r2SCAN meta-GGA predicts that tetragonal Ti2FePd (P4/mmm) has a principal component of the electric field gradient at the titanium site of 0.16 ×10²¹ V/m², an asymmetry parameter η of the Ti EFG tensor of 0.00, a Ti quadrupolar coupling constant C_Q (absolute value) of 0.937 MHz, a maximum titanium nuclear quadrupole resonance (NQR) frequency of 0.201 MHz, a principal component of the electric field gradient at the iron site of 1.79 ×10²¹ V/m² and an asymmetry parameter η of the Fe EFG tensor of 0.00. r²SCAN+rVV10 gives Ba2FeSbS5 (Pnma) a number of electrons in occupied 5p states per Sb atom of 2.4, a number of electrons in occupied 3p states per S atom of 5.0 and a S 3p-band center vs. VBM (occupied states) of -2.21 eV. r2SCAN meta-GGA predicts that monoclinic La3Ni4Sn2 (C2/m) has an ε_2^inter(0.5 eV) of 61, an ε_2^inter(0.75 eV) of 42, an ε_2^inter(1 eV) of 31, an ε_2^inter(1.25 eV) of 22, an ε_2^inter(1.5 eV) of 23 and an ε_2^inter(2 eV) of 20. r2SCAN meta-GGA predicts that hexagonal KGe3SbO9 (P-6c2) has a theoretical E_g^dir of 3.68 eV and a theoretical band gap including spin-orbit coupling of 3.54 eV. r²SCAN+rVV10 predicts that Sc(0001) on CaF2(110) (remark: this method failed a lab check: a work of adhesion's change between two substrates) has an ideal work of separation (W_sep) of 0.97 J m-2, a work of adhesion W_ad (at most 2γ_metal) of 0.97 J m-2 and a wetting angle of 111 degrees. r²SCAN+U predicts that triclinic Tl2InVF6 (P-1) has an effective hole mass 17° away from the [110] direction of 8.3 m_0, a hole effective mass at 23 degrees from the direction perpendicular to the ab plane of 15 m_0 and an effective hole mass 19° away from the [1−10] direction of 38 m_0. DFT (PBEsol) gives orthorhombic In2Al2AsSb3 (Pmm2) (keeping the In2Ga2AsSb3 lattice) a min. optical phonon freq. at Γ (imag. as negative) of 39.28 cm⁻¹. r2SCAN meta-GGA predicts that trigonal Mo3Fe8Ir (P3m1) has an elastic stiffness constant C11 of 310 GPa, an elastic stiffness constant C12 of 117 GPa, an elastic stiffness constant C13 of 139 GPa, an elastic stiffness constant C33 of 339 GPa, an elastic stiffness constant C44 of 70.4 GPa and an elastic stiffness constant C14 of 2.7 GPa. r2SCAN meta-GGA gives cubic Sr2Ge (Fm-3m) a bulk modulus K of 30 GPa. Experimentally, ThGeO4 (I41/amd) has a bulk modulus of 184 GPa (zircon, 300 K, high-pressure powder x-ray diffraction). r2SCAN meta-GGA gives zircon ThGeO4 a bulk modulus K of 169 GPa. r²SCANh predicts that orthorhombic Na2CdSiS4 (Pmn2_1) (non-spin-polarized) has a theoretical E_gap of 3.22 eV. r²SCAN+U shifted to the HSE06 gap predicts that triclinic Mg2InWO6 (P1) has a refractive index for 589 nm light polarised at an angle of 23° to the b-axis of 2.03, a refractive index at 46° from [001] at a wavelength of 589 nm of 2.12 and a refractive index n at 34° from [100] (λ = 589 nm) of 2.23.